First-principles data

1. LaNiRhAl2 [P4/nmm]: r2SCAN permittivity at 633 nm (ε1) -1.7, permittivity at 633 nm (ε2) 21
2. P5Sr [P2_1/m, No. 11]: r2SCAN elastic constant (C46) -6.0 GPa
3. BiKSe2 [P6_3/mmc, No. 194]: r2SCAN+rVV10 volume 30 Å³ per atom [expt.: BiKSe2 (R-3m): volume 30.22 Å³/atom (298 K, diffraction)]
4. Bi2O5Ti [Cmcm, No. 63]: r2SCAN mean Bader basin volume (Bi) 21.0 Å³, mean Bader basin volume (Ti) 7.5 Å³, mean Bader basin volume (O) 15.2 Å³
5. In4La3Ni4 [Immm, No. 71]: r2SCAN absorption of a small sphere in water (400 to 700 nm) 15 μm²/μm³, absorption of a small sphere in water (700 to 1350 nm) 5.3 μm²/μm³
6. SbSc2Y [Cmcm, No. 63]: PBEsol net magnetic moment 0.0 μB per atom
7. CaGa2 [Imma, No. 74]: r2SCAN permittivity at 633 nm (ε1) 11, permittivity at 633 nm (ε2) 26
8. GaIn4Sn3Zr8 [I4/mmm, No. 139], at the lattice parameters of Zr8In4Al3Ga: vdW-DF3-opt2 density of states within about 0.4 eV of the Fermi level 0.581 states/eV per atom
9. CoRu7 [P-6m2]: r2SCAN net magnetic moment 0.0 μB per atom
10. Ba2Pt4Sb3As [P-4m2]: r2SCAN permittivity at 633 nm (ε1) -3.5, permittivity at 633 nm (ε2) 12
11. NTi2Zn MAX phase, neutral vacancy on the nitrogen sublattice: LDA change of the net moment by a vacancy 0.00 μB
12. Ni2PtSn6 [P-31m, No. 162]: r2SCAN states at the Fermi level 0.48 per eV per atom
13. Al5CuMoNb [Pmm2, No. 25]: PBEsol bulk modulus 144 GPa
14. DyPS4 [I4_1/acd, No. 142], vacancy on the sulfur sublattice, Wyckoff site 32g, x = 0.09, y = 0.11, z = 0.0: r2SCAN with HSE06 band edges (remark: further charges may be stable) emission width at 300 K (electron capture at charge +1) 0.57 eV
15. Li8PuS6 [R-3]: r2SCAN effective density of valence states at 300 K 3.5e+19 per cm³, distance to the next valence band of its spin 0.19 eV, distance to the valence top of the other spin 0.60 eV
16. AlxGa1−xN (x = 0.6875)–GaN heterointerface on GaN(0001): HSE06 + spin-orbit coupling electron barrier from the first layer into the second -0.814 eV, calculated first layer's gap 4.45 eV, calculated second layer's gap 3.22 eV